Simulation summary

formula & space group & system & theory & remark & result & experiment \\
\hline
NaGe3P3 & No. 26 & p-type transport & r2SCAN+SOC & - & highest power factor over relaxation time (300 K) 13 ×10¹⁰ W/(m K² s); highest power factor over relaxation time (600 K) 23 ×10¹⁰ W/(m K² s); highest power factor over relaxation time (900 K) 29 ×10¹⁰ W/(m K² s) & - \\
TaSe2 & No. 166 & - & HSE06+D3(BJ) & without LO-TO splitting & highest zone-center phonon frequency 290 cm⁻¹ & - \\
U3O7F & Amm2 & - & r2SCAN+U & - & bulk modulus 174 GPa & - \\
NiCuBiO4 & No. 74 & - & r2SCAN+U & - & volume 12.2 Å³ per atom & - \\
tetragonal iron palladium (001)/cubic silicon(100) stack & - & - & r2SCAN+rVV10 & - & shortest distance across 2.39 Å; interface dipole -0.58 eV & - \\
Sn3Ag12Au & No. 38 & substitutional Ga on the Sn site (site 1 of 2), on 1 of 6 sublattice sites & SOGGA & doubtful: it includes the strain energy of another functional's geometry & substitution energy 0.11 eV & - \\
HgAg2SiS4 & No. 121 & p-type transport & HSE06+SOC & - & highest power factor over relaxation time (300 K) 9.7 ×10¹⁰ W/(m K² s); highest power factor over relaxation time (600 K) 26 ×10¹⁰ W/(m K² s); highest power factor over relaxation time (900 K) 41 ×10¹⁰ W/(m K² s) & - \\
WSSe & No. 51 & 2D sheet, 1L & HSE06+D3(BJ) & - & surface electron affinity 3.62 eV & - \\
Ta2ZrC & No. 65 & - & r²SCAN & - & bulk modulus 188 GPa & - \\
Sr2SiTe2Se2 & P21/m & - & r2SCAN+rVV10 & - & isochoric specific heat at 298 K 0.268 J/(g K) & - \\
Ca6Ga5Al & Cmmm & - & r²SCAN & - & states at the Fermi level 0.43 per eV per atom & - \\
GePN3 & P21 & temperature: 900 & Boltzmann equation in r2SCAN & - & mean lattice thermal conductivity at 900 K by the Boltzmann equation in r2SCAN 14.92 W/(m K); lattice thermal conductivity in its worst direction at 900 K by the Boltzmann equation in r2SCAN 13.43 W/(m K); ratio of the best direction's lattice thermal conductivity to the worst's at 900 K by the Boltzmann equation in r2SCAN 1.25; mean width of the phonons, as a share of their frequency, at 900 K by the Boltzmann equation in r2SCAN 2.06 %; share of the lattice thermal conductivity that is tunnelling between modes at 900 K by the Boltzmann equation in r2SCAN 1.99 % & - \\
CaLiN & No. 62 & - & r²SCAN & - & rms displacement along one axis at 298 K (Li) 0.108 Å; rms displacement along one axis at 298 K (Ca) 0.080 Å; rms displacement along one axis at 298 K (N) 0.086 Å & - \\
FeCr3Ta2 & No. 166 & - & PET-OMat-S (machine-learned potential) & without LO-TO splitting & highest zone-center phonon frequency 365 cm⁻¹ & - \\
YF3 & No. 176 & native F interstitial, at the chemical potential limit most favorable to the defect & r2SCAN with HSE06 band edges & - & formation energy with Fermi level in mid gap 1.06 eV & - \\
tetragonal InGaP2(112) [zincblende (110)]/tetragonal AlInP2(112) [zincblende (110)] stack, coincidence cell 2 & - & - & r2SCAN+rVV10 & - & work of separation 1.93 J/m²; shortest distance across 2.38 Å; interface dipole 0.02 eV & - \\
Sc2Pd5Sn & Pbam & - & r²SCAN & - & states at the Fermi level per eV per atom of its element (Sc 3d) 0.58; states at the Fermi level per eV per atom of its element (Pd 4d) 0.29; states at the Fermi level per eV per atom of its element (Sn 5s) 0.12; states at the Fermi level per eV per atom of its element (Sn 5p) 0.54 & - \\
NiTiO3 & P1 & - & r2SCAN+U shifted to the HSE06 gap & - & refractive index at long wavelengths 2.26; electronic permittivity 5.13; refractive index at 589 nm 2.35; birefringence at long wavelengths 0.087; birefringence at 589 nm 0.095; Abbe number 20 & - \\
Pd9La2Sr & No. 166 & at 12 GPa & PBEsol+DMFT & - & largest lasting moment of a d shell in the paramagnet 0.008 μB; largest instantaneous moment of a d shell 0.707 μB; mass enhancement of the quasiparticles 1.017 & - \\
CdLaPS & No. 166 & - & r²SCAN & - & calculated band gap 0.97 eV & - \\
rock salt YN & - & - & r2SCAN+SOC & The undoped crystal's own electrons and holes change the coefficient by 10 μV/K or more up to 10¹⁸ per cm³ at 600 K and up to 10¹⁹ at 900 K, and the second set's often at heavier doping and lower temperature too. Those values, of which some even have their sign reversed, hang on the gap, and on giving electrons and holes the same relaxation time. r2SCAN usually makes a gap too narrow. HSE06 gives these bands a gap of 1.07 eV & undoped Seebeck coefficient (300 K) -477 μV/K; undoped Seebeck coefficient (600 K) -244 μV/K; undoped Seebeck coefficient (900 K) -163 μV/K & - \\
CuPt-ordered GaAs0.5P0.5 & - & P-on-Ga antisite defect, Wyck. 3a, frac. coords. 0 0 0, most defect-favoring growth limit & r2SCAN with HSE06 band edges & - & formation energy with Fermi level at valence band top (charge -4) 10.24 eV & - \\
gamma-Ni2SiO4 & - & - & GGA-PBEsol & without LO-TO splitting & highest zone-center phonon frequency 793 cm⁻¹ & highest zone-centre phonon 849 cm⁻¹ (spinel, Raman) \\
InMg2AgSe4 & No. 8 & Cu at an interstitial site & a hydrogen-like model (on r2SCAN+rVV10's band mass) & a hydrogen-like estimate & defect's donor level, below the conduction-band bottom 0.03 eV; defect's deepest level, from the nearer band edge 0.03 eV & - \\